Calculated properties

| Crystal | Space group | Case | Theory | Remark | Result | lab value |
|---|---|---|---|---|---|---|
| YSbS3 | #11 | tin substitutional on antimony | r²SCAN+rVV10 with HSE06 band edges | - | zero-phonon energy for electron capture at a centre of charge 0 1.02 eV; relaxation energy for electron capture in charge state 0 0.39 eV; avg. phonon energy (e⁻ capture at q = 0) 30 meV; lower bound on the electron–phonon coupling strength (Huang–Rhys S) for electron capture at defect charge 0 12.7; classical barrier for nonradiative electron capture in the 0 charge state 0.26 eV; PL peak position for radiative electron capture by the 0 charge state 0.64 eV | - |
| MnGe | #191 | - | r2SCAN | - | μ_0M_s 0.85 T; degree of spin polarisation at the Fermi energy -27 % | MnGe (B20, P213): saturation moment per atom = 0.95 μB (in a saturating field, 5 K, approximate; field-induced technical saturation above about 13 T, helimagnet, magnetization curves) |
| CsK2F3 | #164 | - | r2SCAN | - | average partial charge on cesium by Bader partitioning 0.88 e; average partial charge on potassium by Bader partitioning 0.88 e; average partial charge on fluorine by Bader partitioning -0.88 e | - |
| MoRu2Co | #25 | - | r²SCAN+rVV10 | - | mean density of states in a window of roughly ±0.2 eV centred on EF 0.795 states/eV per atom | - |
| FeBr2 | #12 | - | r²SCAN+U+rVV10 | - | mean atomic volume 26 Å^3/atom | FeBr2 (P-3m1): volume = 25.63 Å³/atom (293 K, diffraction) |
| TiTaMnCo | #99 | - | r2SCAN | - | total DOS at the Fermi energy calculated with SOC 0.59 per eV per atom; E_coh (SOC) 5.24 eV atom⁻¹ | - |
| Co2GaF7 | #2 | - | r²SCAN+U | - | density ρ 4.63 g/cm^3; formation energy with respect to competing phases 26 meV atom⁻¹ | - |
| Na5TeO6 | #12 | - | r2SCAN | - | Curie point temperature 46 K; mean-field estimate of the ordering temperature 174 K; θCW 174 K; magnon bandwidth W 357 meV | - |
| Ba2SSe | #160 | - | PET-OMAD-S (machine-learned potential) | - | mean atomic volume 33 Å^3/atom | - |
| monoclinic CoGe | - | at a temperature of 600 K | r2SCAN | - | frequency below which phonons contribute 50% of κL 67 cm-1; frequency below which phonons contribute 90% of κL 203 cm-1 | - |
| C8H20Br2CoN4O4 | P21/c | - | r²SCAN+rVV10 | - | energy above hull (E_hull) 336 meV atom⁻¹; E_coh 4.01 eV atom⁻¹; density ρ 1.92 g/cm^3 | - |
| La3Co2Sn7 | Cmmm | 119Sn Mössbauer spectrum | r2SCAN | - | average isomer shift relative to CaSnO3 or SnO2 2.05 mm/s | - |
| NaLa2TaO6 | P21/c | +1.5% shear strain between [010] and [001] | r2SCAN | doubtful | electron effective mass m* 2.46 m_e | - |
| Sc2TaFe2 | Cmmm | - | r²SCAN+rVV10 | - | mean density of states in a window of roughly ±0.2 eV centred on EF 0.522 states/eV per atom | - |
| Cu4Ti3O8 | #166 | - | HSE06 | - | mean atomic volume 12 Å^3/atom | - |
| β-USi2 | P6/mmm | - | PBEsol+SOC | - | net magnetic moment μ 0.3 μB/atom | - |
| CaYNi2P2 | #164 | - | r2SCAN | - | ρλ along the worst axis 747 ×10⁻¹⁶ Ω m² | - |
| Sr2CoMnO6 | #139 | - | r²SCAN+U | - | density of states at the Fermi level 0.47 per eV per atom | - |
| N2TeSe2 | #12 | - | r²SCAN+rVV10 | - | electron effective mass m* 0.21 m_e | - |
| Sc3TeS | #11 | - | r2SCAN | - | total DOS at the Fermi energy calculated with SOC 0.65 per eV per atom | - |
| NaTlHfCl6 | #163 | - | r²SCAN+rVV10 | - | Hf-site Vzz -1.30 ×10²¹ V/m²; EFG asymmetry parameter η at the Hf site 0.00; unsigned quadrupole coupling constant (QCC) of Hf 106 MHz; highest Hf NQR frequency 22.8 MHz; Cl-site Vzz 6.68 ×10²¹ V/m²; EFG asymmetry parameter η at the Cl site 0.28 | - |
| AgCu3Ga3 | #107 | fixed AgCu3Al3 cell | BLYP | doubtful | mean density of states in a window of roughly ±0.2 eV centred on EF 0.260 states/eV per atom | - |
| Ba3InSi | #12 | - | r2SCAN | - | electron occupation of the 3p subshell per silicon atom 3.6; centre of gravity of the occupied Si 3p states with respect to the Fermi energy -2.16 eV | - |
| high-temperature BaGeO3 | - | - | r2SCAN | - | Ba phonon band center 93 cm-1; Ge phonon band center 291 cm-1; O phonon band center 424 cm-1 | - |